Computed values

Q: What does r2SCAN give for calcium scandate (Pnma)?
A: The volume is 11.7 Å³ per atom.
In the lab, it shows a volume of 12.20 Å³/atom (diffraction).

Q: What does r2SCAN give for CuCo9Cs5As10 (P4/n)?
A: The volume is 22.1 Å³ per atom.

Q: What does MACE-MPA-0 (machine-learned potential) give for SnCdPb2Te4 (R3m)?
A: The volume is 33.0 Å³ per atom.

Task: estimate the PBEsol result for V4TaZr (F-43m).
Answer: volume 15.2 Å³ per atom

Q: What does r2SCAN give for Sr2CdReO6 (C2/m)?
A: The volume is 13.6 Å³ per atom.

Task: estimate the r²SCAN+rVV10 result for CaPo (Fm-3m).
Answer: volume 34.4 Å³ per atom

Q: What does r²SCAN+SOC give for Ga2IrHf5 (I4/mmm)?
A: The volume is 18.6 Å³ per atom.

Q: What does r2SCAN give for GaLiK2P2 (Ibam)?
A: The volume is 23.1 Å³ per atom.

Task: estimate the MACE-MPA-0 (machine-learned potential) result for InTlRb2O4 (P2/m).
Answer: volume 16.8 Å³ per atom

Q: What does PET-MAD-S 1.6 (machine-learned potential) give for TlLiGeF6 (F-43m)?
A: The volume is 14.2 Å³ per atom.

Task: estimate the HSE06+D3 result for C10H16N2S2 (P-1) (at 1 GPa).
Answer: volume 9.1 Å³ per atom

Q: What does r²SCAN0 give for SrCaO2 (P4/mmm)?
A: The volume is 15.4 Å³ per atom.

Q: What does SevenNet-l3i5 (machine-learned potential) give for PbSnCu8Pt6 (P-1)?
A: The volume is 14.7 Å³ per atom.

Task: estimate the r2SCAN result for Al2Ga2PAs3 (Fmm2) (-0.75% biaxial strain in the (001) plane).
Answer: volume 22.0 Å³ per atom

Task: estimate the r²SCAN+rVV10 result for AuCs8I4Cl3 (R-3m).
Answer: volume 48.9 Å³ per atom

Task: estimate the r²SCAN+rVV10 result for C11H10BrNO2 (P21).
Answer: volume 9.8 Å³ per atom